Calculations on monoclinic YZrCu intermetallic [C2/m, monoclinic] with r2SCAN yield an energy above hull of 72 meV/atom, a cohesive energy of 4.66 eV/atom, a states at Fermi level of 1.00 per eV per atom, an unenhanced Sommerfeld coefficient of 7.05 mJ/(mol K²) and a density of 6.16 g/cm³.
With PBEsol+DMFT, we obtain for tetragonal Co₅PtCu intermetallic [I4mm, tetragonal] (+2.25% shear strain between [110] and [001]) an electronic heat capacity coefficient γ of 122.01 mJ/(mol K²).
Calculations on orthorhombic rubidium copper gold selenide (RbCuAuSe₂) [Cmme, orthorhombic] with r²SCAN+rVV10 yield an energy above hull of 58 meV/atom, a cohesive energy of 3.38 eV/atom, a states at Fermi level of 0.63 per eV per atom, an unenhanced Sommerfeld coefficient of 7.40 mJ/(mol K²), a density of 6.57 g/cm³ and a formation energy with spin-orbit coupling of -0.539 eV/atom.
With r²SCAN+rVV10, we obtain for 40Ta₂O₅·26.7SiO₂·25.2HfO₂·8.1Al₂O₃ glass (remark: a learned potential made the glass) a vibrational entropy at 300 K of 2.26 k_B per atom and a zero-point energy of 78.4 meV/atom.
With PBEsol+DMFT, we obtain for Ti2VSi2Ge [Cmmm] an electronic heat capacity coefficient γ of 9.570 mJ/(mol K²).
Calculations on Y2CH2 [P-3m1] with r2SCAN yield an energy above hull of 0.0 meV/atom, a cohesive energy of 4.78 eV/atom, a states at Fermi level of 0.06 per eV per atom, an unenhanced Sommerfeld coefficient of 0.65 mJ/(mol K²) and a density of 4.56 g/cm³.
Calculations on rhombohedral Co₃GaIn₃ intermetallic [R3̄m, rhombohedral] with PBEsol+DMFT yield an electronic heat capacity coefficient γ of 25.907 mJ/(mol K²).
With r2SCAN, we obtain for Au5Bi [Cmmm] an energy above hull of 89 meV/atom, a cohesive energy of 3.15 eV/atom, a states at Fermi level of 0.33 per eV per atom, an unenhanced Sommerfeld coefficient of 4.62 mJ/(mol K²), a density of 16.97 g/cm³ and a formation energy with spin-orbit coupling of 0.136 eV/atom.
With PBEsol+DMFT, we obtain for the (110) surface of NbAu4 [I4/m] (4.5 Å film) an electronic heat capacity coefficient γ of 16.835 mJ/(mol K²).
Calculations on amorphous Zr76La24 oxide with r²SCAN+rVV10 (remark: a learned potential made the glass) yield a vibrational entropy at 300 K of 2.44 k_B per atom and a zero-point energy of 64.1 meV/atom.
With r2SCAN, we obtain for tetragonal WFePt₄ intermetallic [P4/mmm, tetragonal] an energy above hull of 24 meV/atom, a cohesive energy of 6.20 eV/atom, a states at Fermi level of 0.58 per eV per atom, an unenhanced Sommerfeld coefficient of 8.22 mJ/(mol K²), a density of 19.02 g/cm³ and a formation energy with spin-orbit coupling of -0.281 eV/atom.
Calculations on ScV2B6 [P6/mmm] with PBEsol+DMFT yield an electronic heat capacity coefficient γ of 7.974 mJ/(mol K²).
In the lab, Ca2SnO4 (Pbam) shows a standard entropy of 128.3 J/(mol K) (298 K). Calculations on orthorhombic calcium tin oxide (Ca₂SnO₄) [Pbam, orthorhombic] with a learned potential, harmonic, on a structure that the potential relaxed and DFT didn't yield a ratio of the lowest phonon gap's upper edge to its lower (1 if there is no gap) by a learned potential of 1, a zero-point energy by a learned potential of 64.0 meV per atom and a vibrational entropy at 298 K by a learned potential of 127.4 J/(mol K).
Calculations on orthorhombic Y₁₂Co₅Bi intermetallic [Immm, orthorhombic] with r2SCAN yield an energy above hull of 0.0 meV/atom, a cohesive energy of 4.40 eV/atom, a states at Fermi level of 0.53 per eV per atom, an unenhanced Sommerfeld coefficient of 22.3 mJ/(mol K²), a density of 5.76 g/cm³ and a formation energy with spin-orbit coupling of -0.207 eV/atom.
Calculations on monoclinic ZrTaTiWC₄ [Cm, monoclinic] with PBEsol+DMFT yield an electronic heat capacity coefficient γ of 6.824 mJ/(mol K²).
Calculations on rhombohedral ZnCr₃(SO₄)₆ [R3, rhombohedral] with r2SCAN yield an energy above hull of 12 meV/atom, a cohesive energy of 4.51 eV/atom, a states at Fermi level of 0.21 per eV per atom, an unenhanced Sommerfeld coefficient of 16.7 mJ/(mol K²) and a density of 3.13 g/cm³.
Calculations on orthorhombic palladium iridium telluride (PdIrTe₃) [Cmc2₁, orthorhombic] with r2SCAN yield an energy above hull of 42 meV/atom, a cohesive energy of 3.92 eV/atom, a states at Fermi level of 0.65 per eV per atom, an unenhanced Sommerfeld coefficient of 7.70 mJ/(mol K²), a density of 9.65 g/cm³ and a formation energy with spin-orbit coupling of -0.300 eV/atom.
With r2SCAN, we obtain for monoclinic copper manganese sulfide (Cu₃Mn₄S₈) [Cm, monoclinic] an energy above hull of 42 meV/atom, a cohesive energy of 3.92 eV/atom, a states at Fermi level of 0.23 per eV per atom, an unenhanced Sommerfeld coefficient of 8.2 mJ/(mol K²) and a density of 4.17 g/cm³.
With r2SCAN, we obtain for tetragonal Pd₉Sb₂Te [P4/mmm, tetragonal] an energy above hull of 90 meV/atom, a cohesive energy of 3.98 eV/atom, a states at Fermi level of 0.71 per eV per atom, an unenhanced Sommerfeld coefficient of 19.9 mJ/(mol K²), a density of 11.13 g/cm³ and a formation energy with spin-orbit coupling of -0.280 eV/atom.
With r2SCAN, we obtain for monoclinic lanthanum manganese silicide (LaMn₃Si₂) [C2/m, monoclinic] an energy above hull of 38 meV/atom, a cohesive energy of 4.31 eV/atom, a states at Fermi level of 0.67 per eV per atom, an unenhanced Sommerfeld coefficient of 9.48 mJ/(mol K²) and a density of 5.52 g/cm³.
With r²SCAN+rVV10, harmonic, we obtain for orthorhombic Sc₃Ag₄Zn₂ intermetallic [Cccm, orthorhombic] a top of the phonon spectrum by r2SCAN of 267 cm⁻¹, a vibrational entropy at 298 K by r2SCAN of 351.0 J/(mol K), a most imaginary phonon (negative, or 0 if there is none) by r2SCAN of 0 cm⁻¹, a root-mean-square displacement of Zn along one axis at 0 K by r2SCAN with dispersion forces of 0.05 Å, a mean frequency of Zn's vibrations by r2SCAN of 136 cm⁻¹ and a mean force constant of Zn by r2SCAN of 86 N/m.
With harmonic phonons (r²SCAN, with PBEsol+U's Born charges), we obtain for LaSc2CrTe6 [Cmc21] a ratio of the lowest phonon gap's upper edge to its lower (1 if there is no gap) by r2SCAN of 1, a zero-point energy by r2SCAN of 22.8 meV per atom, a vibrational entropy at 298 K by r2SCAN of 418 J/(mol K) and a harmonic heat capacity at 298 K by r2SCAN of 241 J/(mol K).
Calculations on Sr2MgAlN3 [P-1] with PET-MAD, harmonic, at constant volume, on a structure that the potential relaxed and DFT didn't yield a harmonic heat capacity at 298 K by a learned potential of 136.5 J/(mol K).
Calculations on tetragonal Ti₄Rh₅Zn intermetallic [P4/mmm, tetragonal] with r2SCAN yield an energy above hull of 38 meV/atom, a cohesive energy of 5.53 eV/atom, a states at Fermi level of 0.83 per eV per atom, an unenhanced Sommerfeld coefficient of 19.6 mJ/(mol K²) and a density of 8.86 g/cm³.
With r2SCAN, we obtain for tetragonal barium yttrium boride (BaYB₁₂) [P4/mmm, tetragonal] an energy above hull of 0.0 meV/atom, a cohesive energy of 6.24 eV/atom, a states at Fermi level of 0.07 per eV per atom, an unenhanced Sommerfeld coefficient of 2.4 mJ/(mol K²) and a density of 4.07 g/cm³.
Calculations on orthorhombic Zr₆Zn₂In intermetallic [Immm, orthorhombic] with r2SCAN yield an energy above hull of 92 meV/atom, a cohesive energy of 4.57 eV/atom, a states at Fermi level of 0.86 per eV per atom, an unenhanced Sommerfeld coefficient of 18.27 mJ/(mol K²) and a density of 6.86 g/cm³.
With PBEsol+DMFT, we obtain for LaFe [Cmcm] an electronic heat capacity coefficient γ of 25.62 mJ/(mol K²).
Calculations on monoclinic Pd₈Se₂S [C2/m, monoclinic] with r2SCAN yield an energy above hull of 114 meV/atom, a cohesive energy of 3.85 eV/atom, a states at Fermi level of 0.50 per eV per atom, an unenhanced Sommerfeld coefficient of 13.0 mJ/(mol K²) and a density of 9.97 g/cm³.
With r²SCAN+rVV10, we obtain for monoclinic sodium cerium nickel selenide (NaCeNiSe₃) [P2₁/m, monoclinic] an energy above hull of 109 meV/atom, a cohesive energy of 4.39 eV/atom, a states at Fermi level of 0.97 per eV per atom, an unenhanced Sommerfeld coefficient of 13.68 mJ/(mol K²) and a density of 4.98 g/cm³.
With r²SCAN+rVV10, we obtain for amorphous Si65Y27Al8 oxide (remark: a learned potential made the glass) a vibrational entropy at 300 K of 1.92 k_B per atom and a zero-point energy of 92.6 meV/atom.
With r2SCAN, we obtain for La2YFeSn [P4/mmm] an energy above hull of 185 meV/atom, a cohesive energy of 4.26 eV/atom, a states at Fermi level of 0.56 per eV per atom, an unenhanced Sommerfeld coefficient of 6.65 mJ/(mol K²), a density of 6.52 g/cm³ and a formation energy with spin-orbit coupling of -0.277 eV/atom.
In the lab, NbGe2 (P6222) shows a Sommerfeld coefficient of 7.35 mJ/(mol K²) (by heat capacity, on a single crystal). Calculations on NbGe2 [Fddd] with PBEsol+DMFT yield an electronic heat capacity coefficient γ of 2.853 mJ/(mol K²).